DFT results

formula & symmetry & system & experiment & functional & remark & result \\
\hline
monoclinic Ag1 Ba8 N2(110) surface & C2/m, no. 12 & Ba termination above Ba and N & - & r²SCAN+rVV10 & - & outward relaxation of surface Ba atoms relative to the slab center -0.19 angstrom \\
tetragonal Al1 Ge1 Ni1 & P4/nmm, no. 129 & - & - & PBEsol+DMFT & - & max. long-lived d moment (PM state) 0.039 μ_B; largest instantaneous d-shell moment m_inst 0.949 μ_B; mass enhancement m*/m 1.099 \\
BiAl(BO3)2 & C2 & at 300 K & - & DFT (r2SCAN) & - & heat capacity at constant volume (C_v) 1.90 MJ/(m³ K) \\
diamond cubic Si & Fd-3m & Bi on Si's site next to interstitial Si & - & hybrid DFT (HSE06) & - & E_b (p-type limit, E_F = E_v, isolated defects minus complex) -0.65 eV; E_b (E_F = E_v + E_g/2, isolated defects minus complex) -0.13 eV; E_b (n-type limit, E_F = E_c, isolated defects minus complex) 0.65 eV; E_b (neutral defects, isolated defects minus complex) 0.47 eV \\
pyrochlore yttrium dititanate & - & - & volume 11.70 Å³/atom (293 K, diffraction) & rev-vdW-DF2 & - & mean atomic volume 11.7 Å3/atom \\
CdSnAsP & Cc & electrons & - & HSE06+SOC & - & maximum power factor per unit relaxation time (PF/τ) at room temperature 0.92 ×10¹⁰ W/(m K² s); maximum power factor per unit relaxation time (PF/τ) at 600 K 2.5 ×10¹⁰ W/(m K² s); maximum power factor per unit relaxation time (PF/τ) at 900 K 4.9 ×10¹⁰ W/(m K² s) \\
L12 Pt₃Ag & Pm3̄m, no. 221 & - & - & HSEsol & doubtful & D(E) averaged from about 0.2 eV below to about 0.2 eV above E_F 0.624 states/eV per atom \\
Pb2SeS & P4/mmm & 3 + 3 superlattice & - & PET-MAD-S 1.6 (machine-learned potential) & - & mean atomic volume 28.2 Å3/atom \\
monoclinic Ce2 N4 Np1 U1 & P2/m, no. 10 & - & - & DFT (r2SCAN) & - & plasma frequency 1.42 eV; RMS Fermi velocity 1.21 ×10⁵ m/s; resistivity–mean free path product (ρλ) 33.0 ×10⁻¹⁶ Ω m²; ħω_p,min 1.37 eV; maximum plasma energy ħω_p 1.46 eV; ρλ product along the best axis 29.2 ×10⁻¹⁶ Ω m² \\
triclinic C₁₂H₁₈Br₂N₂O₂ & P1̄, no. 2 & - & - & r²SCAN+rVV10 & - & distance to the convex hull 173 meV/atom; cohesive energy E_c 4.50 eV/atom; mass density 1.74 g/cm^3 \\
K3PmEr2Te6 & C2/m & - & - & r²SCAN+rVV10 & - & energy separation between the two highest valence bands 0.00 eV \\
SrNi4O8 & R-3m & - & - & PBEsol+U & - & low-frequency dielectric constant 10.5 \\